crystal, symmetry, system, functional, remark, result, expt.
monoclinic Ca4SiN4, #14, at 300 K, r2SCAN, -, lattice thermal conductivity (a) 4.2 W/(m K); lattice thermal conductivity (b) 3.2 W/(m K); lattice thermal conductivity (c) 2.9 W/(m K), -
monoclinic Ba2KTeO6, #14, -, r2SCAN, -, calculated band gap 0.00 eV, -
S50Se35Ge15 glass, -, -, r2SCAN+rVV10, a learned potential made the glass, density 3.09 g/cm³, -
Ca5Au2, C2/c, (111) surface, r2SCAN, -, work function 2.71 eV, -
orthorhombic Zn2Ni2Nb, #65, -, r2SCAN, -, volume 13.6 Å³/atom, -
rhombohedral MoAgRb2Br6, #166, -, r2SCAN+U+rVV10, -, field gradient Vzz (Ag) -0.042 ×10²¹ V/m²; field gradient's asymmetry (Ag) 0.94, -
L21 AlCo2Nb, -, +1.6% biaxial strain in the (001) plane, r2SCAN+SOC, -, "density of states within about 0.2 eV of the Fermi level 0.214 states/eV per atom; largest spin moment on one atom 1.196 μB; largest orbital moment on one atom, in size 0.033 μB", unstrained AlCo2Nb (Fm-3m): ordered moment 0.67 μB (for Co)
La6PdSe5, C2/m, -, r2SCAN+rVV10, -, daylight through a 10 nm film 69 %; width of hyperbolic range 0.00 eV; mean interband ε2 from 800 to 2500 nm 30, -
tetragonal InZnPd, #139, -, r2SCAN, -, states at the Fermi level 0.34 per eV per atom, -
tetragonal PdSO4, #84, at 600 K, r2SCAN, -, frequency below which heat is carried in 100 nm grains (50%) 85 cm-1; frequency below which heat is carried in 100 nm grains (90%) 186 cm-1, -
tetragonal Bi2GaIn, #129, (101) face, r2SCAN+rVV10, -, work function 4.18 eV, -
rhombohedral PbBaTe2, #166, -, HISS, -, calculated smallest direct gap 2.413 eV, -